r²SCAN+rVV10, harmonic, at constant volume gives Sc$_4$SbTe$_3$ [P6$_3$/mmc] (element: Te) a molar heat capacity at constant volume at 298 K (harmonic, r²SCAN) of 190.4 J/(mol K).

PBEsol+DMFT predicts that alpha-Ti has a Sommerfeld constant of 2.659 mJ/(mol K²). When Ti (P63/mmc) is measured, the Sommerfeld coefficient is 3.35 mJ/(mol K²) (hcp, specific heat).

PBEsol+DMFT gives FeS [P6$_3$/mmc] (keeping the VS lattice) a Sommerfeld constant of 84.64 mJ/(mol K²). Experimentally, FeS (P4/nmm) has a Sommerfeld coefficient of 3.8 mJ/(mol K²) (from 0.4 to 15 K, from the heat capacity, on crystals).

PBEsol+DMFT gives HfNi2Si2 [I4/mmm] a Sommerfeld constant of 5.790 mJ/(mol K²).

DFT-r2SCAN predicts that Ag$_5$PdSe$_5$ [C2/m] has an E above hull of 65 meV per atom, a cohesive energy of the solid of 2.94 eV atom⁻¹, an electronic DOS g(E$_F$) of 0.35 per eV per atom, an unenhanced Sommerfeld coefficient γ of 9.1 mJ/(mol K²) and a calculated density of 7.41 g/cc.

r²SCAN+rVV10 gives SrCaSn$_2$Te$_4$ [P2/m] a constant-volume heat capacity (Cv, 50 K) of 116.8 J/(mol K), a constant-volume heat capacity (Cv, 100 K) of 170.4 J/(mol K), a constant-volume heat capacity (Cv, 200 K) of 191.2 J/(mol K), a constant-volume heat capacity (Cv, 298 K) of 196.0 J/(mol K), a constant-volume heat capacity (Cv, 600 K) of 198.4 J/(mol K) and a constant-volume heat capacity (Cv, 1000 K) of 199.2 J/(mol K).

PBEsol+DMFT predicts that Co$_4$Pd$_4$PtNi$_4$ [I4/m] has a Sommerfeld constant of 413.3 mJ/(mol K²).

r²SCAN+rVV10 predicts that Sr$_2$Pd$_3$InSb$_4$ [P$\bar{4}$m2] has an E above hull of 60 meV per atom, a cohesive energy of the solid of 3.83 eV atom⁻¹, an electronic DOS g(E$_F$) of 0.35 per eV per atom, an unenhanced Sommerfeld coefficient γ of 8.2 mJ/(mol K²), a calculated density of 7.49 g/cc and an energy of formation including the spin-orbit interaction of -0.726 eV atom⁻¹.

r²SCAN+rVV10 gives Y6Ir2AuTe3 [C2/m] an E above hull of 72 meV per atom, a cohesive energy of the solid of 5.58 eV atom⁻¹, an electronic DOS g(E$_F$) of 0.45 per eV per atom, an unenhanced Sommerfeld coefficient γ of 12.7 mJ/(mol K²), a calculated density of 7.72 g/cc and an energy of formation including the spin-orbit interaction of -1.190 eV atom⁻¹.

DFT-r2SCAN gives VAs$_2$ [C2/m] an E above hull of 7 meV per atom, a cohesive energy of the solid of 3.90 eV atom⁻¹, an electronic DOS g(E$_F$) of 0.13 per eV per atom, an unenhanced Sommerfeld coefficient γ of 0.90 mJ/(mol K²) and a calculated density of 6.95 g/cc.

r²SCAN+rVV10 predicts that Ho$_2$MgSe$_4$ spinel has a constant-volume heat capacity (Cv, 50 K) of 64.4 J/(mol K), a constant-volume heat capacity (Cv, 100 K) of 122.5 J/(mol K), a constant-volume heat capacity (Cv, 200 K) of 158.2 J/(mol K), a constant-volume heat capacity (Cv, 298 K) of 166.6 J/(mol K), a constant-volume heat capacity (Cv, 600 K) of 172.9 J/(mol K) and a constant-volume heat capacity (Cv, 1000 K) of 173.6 J/(mol K).

DFT-r2SCAN gives Y$_2$PdAl$_3$ [P6$_3$/mmc] an E above hull of 28 meV per atom, a cohesive energy of the solid of 4.59 eV atom⁻¹, an electronic DOS g(E$_F$) of 0.63 per eV per atom, an unenhanced Sommerfeld coefficient γ of 8.88 mJ/(mol K²) and a calculated density of 5.17 g/cc.

r²SCAN, harmonic, at constant volume gives Ta$_3$Au$_2$C$_2$ [P$\bar{3}$m1] a molar heat capacity at constant volume at 298 K (harmonic, r²SCAN) of 145.6 J/(mol K).

r²SCAN, quasi-harmonic to first order, at constant pressure, with the electrons' part, if any gives TiMn$_2$Al$_5$ [I4/mmm] a C$_P$ (r²SCAN, T = 300 K) of 180.0 J/(mol K).

DFT-r2SCAN predicts that Ca2V2O7(O2) [C2/c] has a phonon contribution to the entropy (T = 50 K) of 35 J/(mol K), a phonon contribution to the entropy (T = 100 K) of 100 J/(mol K), a phonon contribution to the entropy (T = 200 K) of 217 J/(mol K), a phonon contribution to the entropy (T = 298 K) of 308 J/(mol K), a phonon contribution to the entropy (T = 600 K) of 497 J/(mol K) and a phonon contribution to the entropy (T = 1000 K) of 653 J/(mol K).

r²SCAN+rVV10 gives silicon-tellurium-sulfur glass (10 at.% Si, 50 at.% Te and 40 at.% S) (remark: a learned potential made the glass) a vibrational contribution to the entropy at 300 K of 4.85 k_B per atom and a zero-point energy per atom of 32.5 meV per atom.

DFT-r2SCAN predicts that Pt$_5$AgAs [P4/mmm] has an E above hull of 46 meV per atom, a cohesive energy of the solid of 4.99 eV atom⁻¹, an electronic DOS g(E$_F$) of 0.65 per eV per atom, an unenhanced Sommerfeld coefficient γ of 10.64 mJ/(mol K²), a calculated density of 16.99 g/cc and an energy of formation including the spin-orbit interaction of -0.079 eV atom⁻¹.

PET-OMat, harmonic, on a structure that the potential relaxed and DFT didn't gives V$_2$OS$_3$ [Pm] an upper-to-lower edge frequency ratio of the lowest phonon band gap (machine-learning potential, 1 if no gap) of 1, a ZPE (MLIP) of 52.4 meV per atom and a vibrational entropy at 298 K by a learned potential of 133.2 J/(mol K).

PBEsol+DMFT gives Ti$_3$Zr [Cmmm] a Sommerfeld constant of 20.448 mJ/(mol K²).

DFT-r2SCAN predicts that YRhZn$_2$ [Cmcm] has an E above hull of 46 meV per atom, a cohesive energy of the solid of 3.72 eV atom⁻¹, an electronic DOS g(E$_F$) of 0.53 per eV per atom, an unenhanced Sommerfeld coefficient γ of 5.00 mJ/(mol K²) and a calculated density of 7.53 g/cc.

DFT-r2SCAN gives RuB2-type OsB$_2$ an E above hull of 0.0 meV per atom, a cohesive energy of the solid of 7.07 eV atom⁻¹, an electronic DOS g(E$_F$) of 0.18 per eV per atom, an unenhanced Sommerfeld coefficient γ of 1.29 mJ/(mol K²), a calculated density of 12.82 g/cc and an energy of formation including the spin-orbit interaction of -0.214 eV atom⁻¹. Experiment gives it a Sommerfeld coefficient of 1.95 mJ/(mol K²) (below 10 K, by heat capacity, on a single crystal) and a density of 12.83 g/cm³ (orthorhombic, theoretical density).

PBEsol+DMFT at 600 K with a fixed double counting gives Co$_3$NiCu$_6$ [R3m] a smaller of the magnetic-ion shares of the valence and conduction band edge states in DMFT, taken as 0 when no gap exists or a wide band sets it of 0.00 % and an electronic heat capacity coefficient by DMFT of 70 mJ/(mol K²).

r²SCAN, quasi-harmonic to first order, at constant pressure, with the electrons' part, if any predicts that MnP-type NiSi [Pnma] has a C$_P$ (r²SCAN, T = 300 K) of 44.4 J/(mol K). As measured, it has a heat capacity of 10.9 cal/(mol K) (293 K).

DFT-r2SCAN predicts that ScMgCu10 [Pmmm] has an E above hull of 47 meV per atom, a cohesive energy of the solid of 3.79 eV atom⁻¹, an electronic DOS g(E$_F$) of 0.42 per eV per atom, an unenhanced Sommerfeld coefficient γ of 12.0 mJ/(mol K²) and a calculated density of 7.16 g/cc.

DFT-r2SCAN gives Rh2Ir3Pt2 [Cmmm] an E above hull of 70 meV per atom, a cohesive energy of the solid of 6.19 eV atom⁻¹, an electronic DOS g(E$_F$) of 1.14 per eV per atom, an unenhanced Sommerfeld coefficient γ of 18.76 mJ/(mol K²), a calculated density of 18.95 g/cc and an energy of formation including the spin-orbit interaction of 0.036 eV atom⁻¹.

DFT-r2SCAN predicts that NbPd5 [Cmmm] has an E above hull of 0.0 meV per atom, a cohesive energy of the solid of 4.85 eV atom⁻¹, an electronic DOS g(E$_F$) of 0.56 per eV per atom, an unenhanced Sommerfeld coefficient γ of 7.86 mJ/(mol K²) and a calculated density of 11.38 g/cc.

PBEsol+DMFT gives CoCu [Pmma] (20 GPa) a Sommerfeld constant of 30.98 mJ/(mol K²).

r²SCAN, quasi-harmonic to first order, at constant pressure, with the electrons' part, if any gives CrB-type TiB a C$_P$ (r²SCAN, T = 300 K) of 36.2 J/(mol K).

DFT-r2SCAN gives glassy calcium-titanium-lanthanum (70 at.% Ca, 20 at.% Ti and 10 at.% La) (remark: a learned potential made the glass; the alloy has partly unmixed; some cells are partly ordered) a vibrational contribution to the entropy at 300 K of 5.12 k_B per atom and a zero-point energy per atom of 22.1 meV per atom.

DFT-r2SCAN gives AgIn$_3$Ga [Cmce] an E above hull of 75 meV per atom, a cohesive energy of the solid of 2.55 eV atom⁻¹, an electronic DOS g(E$_F$) of 0.38 per eV per atom, an unenhanced Sommerfeld coefficient γ of 4.45 mJ/(mol K²) and a calculated density of 7.52 g/cc.

DFT-r2SCAN predicts that Ba$_3$Ni$_2$P$_4$ [C2/m] has an E above hull of 108 meV per atom, a cohesive energy of the solid of 4.15 eV atom⁻¹, an electronic DOS g(E$_F$) of 0.42 per eV per atom, an unenhanced Sommerfeld coefficient γ of 8.82 mJ/(mol K²) and a calculated density of 5.03 g/cc.

r²SCAN+U gives Ba2YCr3O8 [P4/mmm] an E above hull of 80 meV per atom, an electronic DOS g(E$_F$) of 0.12 per eV per atom, an unenhanced Sommerfeld coefficient γ of 3.9 mJ/(mol K²) and a calculated density of 6.08 g/cc.